rVV10 run on C13H6F4O4S (P212121) finished: lattice parameter a = 6.151 Å, lattice constant b = 7.351 Å, unit cell dimension c = 26.28 Å, calculated density = 1.869 g/cm³, mean NN distance = 1.281 Å; vs experimental value: a = 6.252, b = 7.372, c = 26.471 Å (single crystal, 120 K, single-crystal X-ray diffraction, on the paper's own axes)